Calculated properties

Crystal & Symmetry & System & Functional & Remark & Result & experiment \\
\hline
TiCeNaO$_4$ & P4/nmm & - & r2SCAN+U & - & net magnetic moment μ 0.14 μB/atom & - \\
TiSe(10$\bar{1}$0) [P6$_3$/mmc]/KPrO$_2$(10$\bar{1}$4) [R$\bar{3}$m] interface & - & - & r2SCAN+rVV10 with HSE06 band edges & this method failed a lab check: a barrier's change between two metals on one substrate; 4f levels left out & n-SBH 3.49 eV; p-SBH 1.53 eV & - \\
Nb$_2$O$_5$(100) [C2/c] with a CaMg$_2$Bi$_2$(0001) [P$\bar{3}$m1] overlayer & - & - & r2SCAN+rVV10 & - & work of separation W$_{sep}$ 0.86 J/m²; minimum distance across the interface d$_{min}$ 2.01 angstrom & - \\
Cd$_2$MgO$_3$ & Cmc2$_1$ & - & r2SCAN & - & bulk/shear modulus ratio 4.36; longitudinal elastic wave velocity (v$_l$) 5.07 km s⁻¹; speed of sound (transverse waves) 2.12 km s⁻¹; v$_m$ 2.40 km s⁻¹; T$_{Debye}$ 293 K; minimum lattice thermal conductivity 0.87 W m⁻¹ K⁻¹ & - \\
Al$_2$HgTe$_4$ & I$\bar{4}$ & - & r2SCAN + SOC & - & Seebeck coefficient along a at zero doping and T = 600 K -592 μV/K; Seebeck coefficient along a at zero doping and T = 900 K -471 μV/K; intrinsic S$_{cc}$(600 K) -390 μV/K; intrinsic S$_{cc}$(900 K) -179 μV/K & - \\
NbNaS$_6$ & Cc & neutral $\mathrm{He_{i}}$ defect, 32-atom cell, from the pure elements & r2SCAN & - & formation energy E$_f$ 0.26 eV & - \\
Ni$_9$CoMn$_2$ & P$\bar{3}$m1 & - & r2SCAN & - & average volume per atom 11.0 Å3/atom & - \\
C40 tantalum disilicide & - & - & PBEsol & - & average volume per atom 14.4 Å3/atom & volume 14.47 Å³/atom (diffraction) \\
ordered Ga$_{0.5}$Al$_{0.5}$As$_{0.5}$Sb$_{0.5}$ & Pmc2$_1$ & - & PBEsol & - & Debye temperature Θ$_D$ from the average sound velocity 298.3 K & - \\
HfTaMn2Ir2Al2 & P-4m2 & - & r2SCAN & - & worst-axis resistivity scaling figure of merit ρ$_0$ × λ 27.4 ×10⁻¹⁶ Ω m² & - \\
Pt2Si & I4/mmm & +2.4% biaxial strain in the (100) plane, other dimensions held & PET-OMAD-S (machine-learned potential) & - & lowest zone-center optical phonon frequency (negative if imaginary) 139.2 cm-1 & - \\
largely disordered LuZn/amorphous Al$_2$O$_3$, with 4.5 O/nm² at the interface & - & - & r2SCAN with HSE06 band edges & a learned potential made the glass; doubtful & p-SBH 5.034 eV & - \\
TlDyTe2 & R-3m & - & r2SCAN+rVV10 & - & mean on-site interatomic force constant (IFC) for Tl 25 N/m; mean on-site interatomic force constant (IFC) for Dy 95 N/m; mean on-site interatomic force constant (IFC) for Te 74 N/m & - \\
C$_6$ON$_4$ & P2$_1$/c & - & r2SCAN+rVV10 & - & mean Bader basin volume V$_{Bader}$ of C 7.9 Å³; mean Bader basin volume V$_{Bader}$ of O 15.8 Å³; mean Bader basin volume V$_{Bader}$ of N 21.8 Å³ & - \\
beta-Ta$_3$Ge(100) surface & - & Ta termination above Ge and Ta & r2SCAN & - & surface formation energy 2.64 J/m² & - \\
NdNa$_3$Cl$_6$ & R3 & - & r2SCAN+rVV10 & - & B$_0$ 25 GPa & - \\
GaInAuCa & C2/m & - & r2SCAN & - & imaginary part of the interband dielectric function at 0.5 eV 37; imaginary part of the interband dielectric function at 0.75 eV 39; imaginary part of the interband dielectric function at 1 eV 32; imaginary part of the interband dielectric function at 1.25 eV 29; imaginary part of the interband dielectric function at 1.5 eV 27; imaginary part of the interband dielectric function at 2 eV 20 & - \\
Rb$_{2}$MoOF$_{5}$ & I4mm & - & r2SCAN+U & - & zz component of the Rb electric-field-gradient tensor in its principal axis system -0.78 ×10²¹ V/m²; EFG asymmetry parameter η at the Rb site 0.15; magnitude of the Rb quadrupole coupling constant 2.51 MHz; highest ν$_{NQR}$(Rb) 1.26 MHz; zz component of the Mo electric-field-gradient tensor in its principal axis system -2.58 ×10²¹ V/m²; EFG asymmetry parameter η at the Mo site 0.00 & - \\
Ta3Nb3Sn2 & Pmm2 & - & r2SCAN & - & density of states at the Fermi energy 1.13 per eV per atom & - \\
CeKBr$_5$ & C2/c & - & r2SCAN+rVV10 shifted to the HSE06 gap & - & computed onset energy in excess of the band gap E$_g$ 0.06 eV; threshold energy for direct absorption of 10 per micrometer 2.56 eV; direct absorption coefficient at 589 nm 0.00 per μm; η$_{max}$ of an ideal 0.5 μm thick solar cell (direct transitions only) 16.2 % & - \\
HfSb(111) surface & P2$_1$3 & Hf termination above 3 Sb and, on the other side, Sb termination above 3 Hf & r2SCAN & - & surface energy averaged over both terminations 1.30 J/m²; mean tensile surface stress τ (in-plane average) 1.6 N/m & - \\
VNpBaO$_6$ & P312 & - & r2SCAN+U & - & energy above the hull (EAH) 144 meV per atom; density ρ 6.06 g/cm^3 & - \\
Mn$_4$NbTi$_3$ & Pmmm & - & r2SCAN & - & elastic modulus c$_{11}$ 256 GPa; elastic modulus c$_{12}$ 53.3 GPa; elastic modulus c$_{13}$ 58.1 GPa; elastic modulus c$_{22}$ 216 GPa; elastic modulus c$_{23}$ 112 GPa; elastic modulus c$_{33}$ 207 GPa & - \\
K2NiF4-type barium orthostannate & - & - & r2SCAN & without LO-TO splitting & highest phonon wavenumber at q = 0 (without LO–TO splitting) 604 cm-1 & - \\
C15 Ir$_2$Y & Fd$\bar{3}$m & - & r2SCAN & - & imaginary part of the interband dielectric function at 0.5 eV 80; imaginary part of the interband dielectric function at 0.75 eV 75; imaginary part of the interband dielectric function at 1 eV 63; imaginary part of the interband dielectric function at 1.25 eV 50; imaginary part of the interband dielectric function at 1.5 eV 42; imaginary part of the interband dielectric function at 2 eV 38 & - \\
Cu$_4$BaAs$_2$ & Cmmm & - & r2SCAN & - & intraband plasma frequency 4.27 eV; Fermi velocity v$_F$ (rms) 5.71 ×10⁵ m/s; resistivity–mean free path product (ρλ) 16.4 ×10⁻¹⁶ Ω m²; lowest free-carrier plasma energy 2.75 eV; maximum Drude plasma frequency 5.05 eV; ρλ along the most favorable axis 11.9 ×10⁻¹⁶ Ω m² & - \\
Al$_2$Ca$_3$Si$_2$ & Immm & - & r2SCAN + SOC & The undoped crystal's own electrons and holes change the coefficient by 10 μV/K or more up to 10²¹ per cm³ at 300 K, up to 10²¹ at 600 K and up to 10²¹ at 900 K, and the second set's often at heavier doping and lower temperature too. Those values, of which some even have their sign reversed, hang on the overlap, and on giving electrons and holes the same relaxation time. r2SCAN can close a real gap. HSE06 gives these bands no gap & Seebeck coefficient along a at zero doping and T = 300 K -4 μV/K; Seebeck coefficient along a at zero doping and T = 600 K -10 μV/K; Seebeck coefficient along a at zero doping and T = 900 K -17 μV/K; undoped thermopower at 300 K with ∇T along b 4 μV/K; undoped thermopower at 900 K with ∇T along b 11 μV/K & - \\
Hg$_2$TlRbCl$_6$ & C2/c & - & r2SCAN+rVV10 & - & average Rb Bader charge 0.87 e; average Tl Bader charge 0.72 e; average Hg Bader charge 0.91 e; average Cl Bader charge -0.57 e & - \\
Sn$_{13}$Ni$_4$Yb$_7$ & P4/m & Sn-119 Moessbauer spectrometry & r2SCAN & - & average Mössbauer isomer shift (IS) referenced to CaSnO$_3$ or SnO$_2$ 1.98 mm/s & - \\
La$_3$Sb$_2$S & Immm & - & r2SCAN+rVV10 & - & mean Bader basin volume V$_{Bader}$ of La 24.0 Å³; mean Bader basin volume V$_{Bader}$ of Sb 42.8 Å³; mean Bader basin volume V$_{Bader}$ of S 32.1 Å³ & - \\
CuLi$_3$B$_3$O$_7$ & P$\bar{1}$ & - & r2SCAN & - & formation enthalpy -2.28 eV atom⁻¹ & - \\
PdZrP & P$\bar{6}$2m & - & PBEsol & - & bulk resistivity at room temperature 108.0 μΩ cm & - \\